Q: What does r²SCAN give for Sr2Cu6P5 in I4/mmm?
A: The theoretical band gap is 0.0 eV.

Q: What does HSE give for rhombohedral Na2HfI6 in R-3, #148?
A: The theoretical band gap is 3.1 eV.

Q: What does HSE12s give for Hf2O in P-3m1?
A: The theoretical band gap is 0.0 eV.

Task: estimate the HSE result for monoclinic C12H16K2N12O16Zn in C2/m, #12.
Answer: theoretical band gap 6.2 eV

Task: estimate the HSE result for rhombohedral RbBa2IO6 in R-3, #148.
Answer: theoretical band gap 4.7 eV

Task: estimate the r²SCAN result for Ti2MnPt3 in P4/mmm.
Answer: theoretical band gap 0.0 eV

As measured, Bi2TeO5 (Aem2) has a band gap of 3.21 eV.
Task: estimate the r²SCAN result for Bi2TeO5 in P21/c.
Answer: theoretical band gap 2.4 eV

Q: What does GW (G0W0 from r2SCAN) give for Ba7SrTi8O24 in I4mm?
A: The theoretical band gap is 3.5 eV.